Calculated properties

Calculations on Ga2HgO4 (Fd-3m, #227) with DFT (r2SCAN) yield an energy above hull of 48 meV/atom, a cohesive energy of 4.06 eV/atom, a density of 8.17 g/cm³ and a formation energy with spin-orbit coupling of -1.559 eV/atom. With r2SCAN+rVV10 with HSE06 band edges, we obtain for a Bi_i center in Bi2CaBa2 (Cmc2_1, #36) a transition level above valence band (+2/+1) of 0.07 eV, a transition level below conduction band (+2/+1) of 1.29 eV, a transition level above valence band (+1/0) of 0.67 eV, a transition level below conduction band (+1/0) of 0.70 eV, a transition level above valence band (0/-1) of 0.67 eV and a transition level below conduction band (0/-1) of 0.69 eV. Calculations on amorphous Si41B29Ca16Y14 oxide with r2SCAN+rVV10 (remark: a learned potential made the glass) yield a Cahill-Pohl minimum thermal conductivity at 300 K of 1.0 W/(m K), a Cahill-Pohl minimum thermal conductivity at high temperature of 1.2 W/(m K), a longitudinal speed of sound of 5.54 km/s and a transverse speed of sound of 3.05 km/s. Calculations on ScMoN3 (Ama2) (+3% biaxial strain in the (100) plane) with DFT-PBEsol yield a lowest optical phonon at the zone centre (negative if imaginary) of 67.66 cm⁻¹. Calculations on inverse spinel nickel ferrite (Imma, #74) (at a temperature of 300 K) with r2SCAN+U yield a cubic forces at classical thermal displacements percent of harmonic of 18, a four phonon percent of heat carrying phonons scattering of 4 and a tunnelling percent of conductivity of 2. Calculations on Cu2RhCoSc4 (R-3m, #166) with DFT (r2SCAN) yield a bulk modulus of 106 GPa. Calculations on Be2ZnSrF8 (C2/m, #12) with DFT (r2SCAN) yield a field gradient Vzz (Sr) of -9.02 ×10²¹ V/m², a field gradient's asymmetry (Sr) of 0.22, a quadrupole coupling size (Sr) of 66.6 MHz, a highest NQR line (Sr) of 11.1 MHz, a field gradient Vzz (Zn) of -5.31 ×10²¹ V/m² and a field gradient's asymmetry (Zn) of 0.42. With SevenNet-0 (machine-learned potential), we obtain for Nb3Ru4Cu (I4/mmm) a bulk modulus of 208 GPa. With r2SCAN+rVV10, we obtain for Hg3(SO4)2(OH)2·H2O (C2/c, #15) a mean Bader basin volume (Hg) of 18.8 Å³, a mean Bader basin volume (H) of 1.6 Å³, a mean Bader basin volume (S) of 3.5 Å³ and a mean Bader basin volume (O) of 13.9 Å³. With r2SCAN with HSE06 band edges, we obtain for a HfSn/Si(111) stack (remark: this method failed its lab check) an electron barrier of 0.40 eV and a hole barrier of 0.72 eV. With r2SCAN+rVV10, we obtain for melt-quenched amorphous GeAsTe (atomic ratio Ge:As:Te = 29:41:30) (remark: a learned potential made the glass) a harmonic heat capacity (100 K) of 0.199 J/(g K), a harmonic heat capacity (150 K) of 0.235 J/(g K), a harmonic heat capacity (200 K) of 0.251 J/(g K), a harmonic heat capacity (250 K) of 0.260 J/(g K), a harmonic heat capacity (300 K) of 0.265 J/(g K) and a harmonic heat capacity (400 K) of 0.270 J/(g K). Calculations on omega-Nb (P6/mmm) with DFT (r2SCAN) yield a volume of 18 Å³/atom. When Nb (Im-3m) is measured, the volume is 18.07 Å³/atom (diffraction). With DFT (r2SCAN), we obtain for chalcopyrite AgAlS2 (I-42d) a Frohlich mass (hole) of 1.5 m_e and a Frohlich mass (electron) of 0.24 m_e. With hybrid DFT (HSE06), we obtain for IrRhBr6 (C2, #5) a calculated layer band gap of 2.70 eV. Calculations on NbO(AsO4) (P4/n) with DFT (r2SCAN) yield a calculated band gap of 3.7 eV. With DFT (r2SCAN), we obtain for Ga5CuTi4 (P4/m, #83) a nearest neighbours (Ti–Cu) of 2.69 Å, a nearest neighbours (Ti–Ga) of 2.72 Å and a nearest neighbours (Ga–Ga) of 2.76 Å. Calculations on Bi2Eu (Cmcm, #63) with r2SCAN+rVV10 yield a shear modulus of 24.3 GPa, a Young's modulus of 61.6 GPa, a Poisson ratio of 0.27, a density of 10.1 g/cm³, a hydrostatic bulk modulus of 43.0 GPa and a universal anisotropy index of 0.46. Calculations on IrNdP (I4_1md, #109) with DFT (r2SCAN) yield a bulk modulus of 148 GPa. Calculations on Ruddlesden–Popper Ti2Sr3O7 (I4/mmm, #139) with DD-r2SCANH with spin-orbit coupling yield a calculated band gap of 4.1 eV. In the lab, it shows a band gap of 3.2 eV (layered perovskite). Calculations on interstitial O in rutile SnO2 (P42/mnm) (in the growth that favours it most) with r2SCAN with HSE06 band edges yield a formation energy with Fermi level in mid gap of 3.73 eV. Calculations on a Na_K center in potassium niobate (Amm2, #38) (sublattice concentration 1/6) with r2SCAN+SOC yield a substitution energy of 0.3 eV. Calculations on Cu3NiLa4 (Pm, #6) with DFT (r2SCAN) yield a states at the Fermi level of 0.96 per eV per atom. Calculations on In2BiO3F3 (P2_1/c, #14) with G0W0@r2SCAN (with r2SCAN's spin-orbit coupling added) yield a calculated least direct gap by G0W0 with spin-orbit coupling of 4.09 eV and a calculated excess of the least direct gap over the band gap by G0W0 with spin-orbit coupling of 0.10 eV. With DFT (r2SCAN), we obtain for RbK3Ta4O12 (P4/mmm) a calculated band gap of 2.7 eV.